- IrW (Pmma, Z = 2): unit cell volume (measured) 59.12 Å³, or 14.78 Å³ per atom
- K2SnBr6 (K2PtCl6 type, Fm-3m, Z = 4): unit cell volume (measured) 1151 Å³, or 31.97 Å³ per atom